First-principles data

When NaYMgF6 (space group P3) is calculated with r²SCAN, the ΔH$_{f}$ is -3.9 eV/atom.
When LiGaH$_{4}$ (space group P2$_{1}$/c) is calculated with r²SCAN+rVV10, the crystallographic density D$_{x}$ is 2.59 g/cc and the cohesion energy is 2.39 eV/atom.
When YbBi$_{2}$ (space group Cmcm) is calculated with r²SCAN, the crystallographic density D$_{x}$ is 10.92 g/cc, the formation energy ΔE$_{cp}$ relative to the most competing phases is -8 meV/atom, the cohesion energy is 2.81 eV/atom and the Fermi-level density of states is 0.54 per eV per atom.
When Cs2Cd3Sn2 (space group R-3m) (no spin) is calculated with r²SCAN, the atomic volume is 50 Å^3/atom.
When HfBCl (space group R3m) is calculated with r²SCAN+rVV10, the crystallographic density D$_{x}$ is 8.27 g/cc, the cohesion energy is 6.27 eV/atom and the Fermi-level density of states is 0.156 per eV per atom.
When Fe2IrO6 (space group P42/mnm) is calculated with r²SCAN, the atomic volume is 10 Å^3/atom.
We ran r²SCAN on TiMoN$_{2}$ (space group P6$_{3}$/mmc) and found that its ΔH$_{f}$ is -1.1 eV/atom.
We ran r²SCAN on YNbCo$_{2}$Ge$_{2}$Si$_{2}$ (space group Immm) (wavelength: 633, thickness: 10) and found that its lowest plasma energy ħω_p over all polarisations is 2.37 eV, its reflectance at 633 nm is 48 %, its plasmonic figure of merit −ε′/ε″ at 633 nm is 0.00, its lightness in CIE L*a*b* colour space is 74, its red–green coordinate a* is 1 and its CIE 1976 colour parameter b* is 1.
We ran GGA-PBEsol on Al$_{2}$InN$_{3}$ (space group P$\bar{3}$m1) (on the lattice of Sc2InN3) and found that its wavenumber of the lowest-lying optical phonon at the Brillouin zone centre (negative if imaginary) is -107.6 cm⁻¹.
When NaRhP (space group P4/nmm) is calculated with r²SCAN+rVV10, the crystallographic density D$_{x}$ is 5.03 g/cc, the cohesion energy is 4.17 eV/atom and the Fermi-level density of states is 0.631 per eV per atom.
We ran HSE06@PBE on brucite MgH$_{2}$O$_{2}$ (space group P$\bar{3}$m1) (+1% biaxial strain in the (0001) plane) and found that its calculated lowest direct bandgap is 6.282 eV.
When ilmenite NaSbO$_{3}$ (space group R$\bar{3}$) is calculated with HSE, the atomic volume is 13 Å^3/atom. When it is measured, the volume is 12.92 Å³/atom (diffraction).
We ran r²SCAN+rVV10 on hexagonal antiperovskite Ba$_{3}$BiN and found that its magnetic moment per atom is 0.0 μB/atom.
We ran GGA-PBE on GaAlB$_{2}$N$_{4}$ (space group P3m1) and found that its total (electronic + ionic) dielectric constant is 11.
When K$_{2}$TlBiCl$_{6}$ (space group Fm$\bar{3}$m) is calculated with SCAN (remark: doubtful: it includes the strain energy of another functional's geometry), the ΔH$_{f}$ is -1.5 eV/atom.
We ran r²SCAN on ScHfAl$_{4}$ (space group F$\bar{4}$3m) and found that its crystallographic density D$_{x}$ is 5.25 g/cc, its formation energy ΔE$_{cp}$ relative to the most competing phases is 6 meV/atom, its cohesion energy is 4.64 eV/atom and its Fermi-level density of states is 0.30 per eV per atom.